| Formula | Symmetry | System | Functional | Remark | Magnetization M [μB per atom] | lab value |
|---|---|---|---|---|---|---|
| Sc2InTe4 | Cmcm | - | r²SCAN | - | 0.0 | - |
| Fe3Ni12Zn | P4/mmm | - | r²SCAN | - | 1.1 | - |
| AgMg2AlTe4 | I-42m | - | HSEsol | - | 0.0 | - |
| ScAgCu2F8 | I-4 | +2.4% biaxial strain in the (001) plane | r2SCAN+D3(BJ)-ATM | - | 0.2 | - |
| Co2P2O7 | P-1 | - | r2SCAN+U | - | 0.0 | - |
| K2Os3VO12 | Cm | - | r²SCAN | - | 0.0 | - |
| Tl3NiMn2F9 | P-3m1 | - | r2SCAN+U | - | 0.0 | - |
| TiRh | P4/mmm | - | MS2 | - | 0.0 | - |
| RbMnOSe | Pmmn | - | r²SCAN | - | 0.0 | - |
| Gd2Ni2GeSi | P-6m2 | - | GGA-PBEsol | - | 2.4 | - |
| Cd3Cr9TeS15 | Pm | - | HSE | - | 1.0 | - |
| Sr5Cr3O12F | P63 | - | r2SCAN+U | - | 0.1 | - |
| V3Fe4 | I4/mmm | -1% biaxial strain in the (001) plane | r²SCAN | doubtful | 0.9 | - |
| Pu3NH5 | C2/c | - | r²SCAN | - | 0.0 | - |
| LiAc2RuO6 | P21/c | - | r²SCAN | - | 0.0 | - |
| FeZnAl2 | P4/mmm | - | r²SCAN | - | 0.0 | - |
| FeMo2Te4 | P1 | - | r2SCAN+rVV10 | - | 0.0 | - |
| Mn5Co6Ga | Cmmm | - | HSE | doubtful: the cell isn't fully relaxed | 2.4 | - |
| EuPtSi | P213 | - | r²SCAN | - | 2.3 | - |
| Cu2Sb-type dimanganese antimonide | - | - | vdW-DF2 | - | 0.4 | net moment = 0.58 μB/atom (roughly, on a bulk sample) |
| GaAsSe4 | I-4 | - | r2SCAN+rVV10 | - | 0.0 | - |
| LaEuAl3O7 | P21 | - | r²SCAN | - | 0.6 | - |
| La7Y2 | P-31m | - | r²SCAN | - | 0.3 | - |
| ScMoC2 | R-3m | - | r²SCAN | - | 0.0 | - |
| TiCo5Bi | P63mc | - | r²SCAN | - | 1.0 | - |
| SrAuSnF7 | P-1 | - | r²SCAN | - | 0.0 | - |
| Ba2NbO4 | I4/mmm | - | r²SCAN | - | 0.0 | - |
| Sr2MgZn(CN2)4 | Pban | - | r2SCANh | - | 0.0 | - |
| Mn5Al | Cmmm | - | r²SCAN | - | 0.3 | - |
| Mo2FePt | P4/mmm | - | r²SCAN | - | 0.0 | - |
| Sr3TaF11 | Cmcm | - | r2SCAN+rVV10 | - | 0.0 | - |
| C6O2N4F6 | P21/c | - | r2SCAN+rVV10 | - | 0.0 | - |